Li2InAlSe4 [I-42m], Ti substituting for In, 1 in 4 / r2SCAN+rVV10 / substitution energy: -0.7 eV
SrPdCuGa2 [P4/nmm] / r2SCAN / Vzz at the Sr nucleus: -0.36 ×10²¹ V/m² / asymmetry parameter of the electric field gradient at Sr: 0.00 / Sr quadrupolar coupling magnitude: 2.65 MHz / highest nuclear quadrupole resonance frequency of strontium: 0.442 MHz / Vzz at the Pd nucleus: 2.18 ×10²¹ V/m² / asymmetry parameter of the electric field gradient at Pd: 0.00
elpasolite Cs2KTbCl6, (100) facet, top layer half a plane of Cs, then Cl / r2SCAN+rVV10 (remark: 4f levels left out) / depth of empty surface states below the conduction band minimum: 0.18 eV / half the trace of the surface stress tensor (tensile positive): -0.1 N/m
L12 PtNi3 [Pm-3m] / PBEsol / total magnetic moment per atom: 0.6 μB/atom; vs experimental value: saturation moment per atom = 0.38 μB (Cu3Au type (L1_2), ordered, annealed, ordered; extrapolated to 0 K)
CaP3 [P-1] / r2SCAN / root-mean-square displacement of Ca along one axis at 0 K: 0.054 Å / root-mean-square displacement of P along one axis at 0 K: 0.051 Å
Ta3Cu2N [P4132] / r2SCAN / formation energy from the elements: -0.5 eV/atom
In2S3 [C2/m], constrained to the Sn2S3 lattice / rVV10 (remark: doubtful: it relaxed to a cell whose proportions differ from the given one's by over 8%) / calculated min. direct gap: 0.811 eV; vs experimental value: unstrained In2S3 (β, I41/amd): smallest direct gap = 2.03 eV (300 K, optical)
CaTa3S6 [P63/mcm] / r2SCAN / Vzz at the Ca nucleus: -2.80 ×10²¹ V/m² / asymmetry parameter of the electric field gradient at Ca: 0.00 / Ca quadrupolar coupling magnitude: 2.76 MHz / highest nuclear quadrupole resonance frequency of calcium: 0.591 MHz / Vzz at the S nucleus: -2.00 ×10²¹ V/m² / asymmetry parameter of the electric field gradient at S: 0.42
Ni14IrGe [Amm2] / r2SCAN / avg. Bader charge (Ni): 0.02 e / avg. Bader charge (Ir): -0.66 e / avg. Bader charge (Ge): 0.33 e
LiCuMnSe2 [P3m1] / r2SCAN / bulk modulus: 41 GPa
AlAs0.9375P0.0625/In0.3125Ga0.6875As0.125P0.875 on GaAs(001) / HSE06 + spin-orbit coupling / electron barrier from the first layer into the second layer: 0.086 eV / hole barrier from the first layer into the second layer: -0.230 eV / calculated energy gap of the first layer: 1.987 eV / calculated energy gap of the second layer: 1.842 eV
CaCu6Al5 [Fddd] / r2SCAN / small-sphere absorption in water over the 400–700 nm range: 13 μm²/μm³ / small-sphere absorption in water over the 700–1350 nm range: 4.2 μm²/μm³
K2MgNpSe4 [P2/m] / r2SCAN+rVV10 shifted to the HSE06 gap / long-wavelength refractive index: 2.28 / optical dielectric constant: 5.18 / 589 nm refractive index: 2.45 / long-wavelength refractive-index anisotropy: 0.186 / birefringence Δn at 589 nm: 0.268 / direct-transition absorption onset at α = 1 × 10⁴ cm⁻¹: 2.54 eV
Bi2O2S [Pnnm], +1.5% equibiaxial strain in (100) / PBEsol / electron band mass: 0.19 m_0
Cd2SiO4 [Fddd] / B3LYP / lattice parameter a: 6.116 Å / b-axis length: 10.025 Å / c: 11.866 Å; vs experimental value: a = 6.011 Å (single crystal, single-crystal X-ray diffraction, on the paper's own axes)
Si2Te [Cmcm] / r2SCAN + spin-orbit coupling (remark: The undoped crystal's own electrons and holes change the coefficient by 10 μV/K or more up to 10²⁰ per cm³ at 300 K, up to 10²⁰ at 600 K and up to 10²⁰ at 900 K, and the second set's often at heavier doping and lower temperature too. Those values, of which some even have their sign reversed, hang on the overlap, and on giving electrons and holes the same relaxation time. r2SCAN can close a real gap. HSE06 gives these bands a gap of 0.05 eV) / Seebeck tensor component Scc at 300 K without doping: -17 μV K⁻¹ / Seebeck tensor component Scc at 600 K without doping: -96 μV K⁻¹ / Seebeck tensor component Scc at 900 K without doping: -160 μV K⁻¹
ordered Rb0.375K0.5Li0.125I [R-3m] / r2SCAN+rVV10 / per-atom electron population of the occupied Rb(4p) states: 6.0 / centroid of the occupied Rb 4p PDOS (E_VBM = 0): -9.33 eV / per-atom electron population of the occupied K(3p) states: 6.0 / centroid of the occupied K 3p PDOS (E_VBM = 0): -12.31 eV / per-atom electron population of the occupied I(5p) states: 5.7 / centroid of the occupied I 5p PDOS (E_VBM = 0): -0.59 eV
VPd14Pt [P4/mmm] / r2SCAN / vanadium 3d density of states at the Fermi energy per eV per vanadium atom: 1.33 / palladium 4d density of states at the Fermi energy per eV per palladium atom: 1.13 / platinum 5d density of states at the Fermi energy per eV per platinum atom: 1.30
Pd2AuGa8 [C2/m] / r2SCAN / density of states at the Fermi level with spin-orbit coupling: 0.18 per eV per atom
Y2Co2Zn [Immm] / r2SCAN / Vzz at the Zn nucleus: -6.55 ×10²¹ V/m² / asymmetry parameter of the electric field gradient at Zn: 0.68 / Zn quadrupolar coupling magnitude: 19.3 MHz / highest nuclear quadrupole resonance frequency of zinc: 5.39 MHz
elpasolite K2NaScF6 [Fm-3m] / r2SCAN / VB1–VB2 splitting: 0.00 eV
PbHg3S4 [I-42m] / r2SCAN / ε∞ (isotropic average): 7.725 / n∞ (orientational average): 2.779
Ag2HgGeS4 [Pc], conduction electrons / HSE06 + spin-orbit coupling / max. power factor/τ (T = 300 K): 1.6 ×10¹⁰ W/(m K² s) / max. power factor/τ (T = 600 K): 4.4 ×10¹⁰ W/(m K² s) / max. power factor/τ (T = 900 K): 7.8 ×10¹⁰ W/(m K² s)
delafossite AgAlO2 [R-3m], C_O defect / r2SCAN with HSE06 band edges / zero-phonon energy for electron capture at a centre of charge +1: 1.88 eV / Franck–Condon relaxation energy on electron trapping by the +1 charge state: 0.24 eV / mean phonon energy ħω for electron capture at q = +1: 70 meV / lower-bound Huang-Rhys factor for capture of an electron by the defect with charge +1: 3.4 / classical energy barrier to non-radiative electron capture by the defect in charge state +1: 2.82 eV / photoluminescence peak energy for radiative recombination of a conduction-band electron with the defect in charge state +1: 1.64 eV